Calculated properties

With rev-vdW-DF2, we obtain for a 2D sheet of orthorhombic Mo2SSe3 (space group Pmn21, #31) (2-layer stack) a cleavage energy of 0.38 J m-2. Calculations on BaAuSi (space group P213) with DFT-r2SCAN yield a crystal density of 7.57 g/cm³, a decomposition energy ΔE_d (compound minus competing phases) of 13 meV/atom, a cohesive energy of 4.07 eV/atom and a N(E_F) of 0.34 per eV per atom. Calculations on trigonal PtAg2Br6 (space group P-3, #147) with r²SCAN+rVV10 yield an atomic volume of 27.7 Å3/atom. Calculations on NiSi2 (space group Fm-3m) (-1.5% uniaxial strain along [001]) with DFT-r2SCAN yield a ρ_ab (phonon-limited, 300 K) of 11.27 μΩ-cm, an e-ph resistivity at 300 K (I ∥ c) of 12.12 μΩ-cm, an electron-phonon coupling parameter of 0.269 and a mean free path l_e of conduction electrons at 300 K of 14.14 nm. As measured, unstrained NiSi2 (Fm-3m) has a resistivity of 50 μΩ cm (295 K) and a resistivity of 50 μΩ cm (approximate value, silicide formed at 750 C). Calculations on orthorhombic Ir2Lu3Ge3 (space group Cmcm, #63) with DFT-r2SCAN yield an E_form of -0.98 eV/atom. Calculations on tetragonal RhThSi (space group I41md, #109) with DFT-r2SCAN yield an E_form of -1.05 eV/atom. With DFT (LDA), we obtain for LiMoSe2 (space group R-3m) (remark: doubtful: it includes the strain energy of another functional's geometry) an E_form of -0.58 eV/atom. With MACE-MPA-0 (machine-learned potential), we obtain for monoclinic Y2Rb2S3O (space group Pm, #6) an atomic volume of 25.7 Å3/atom.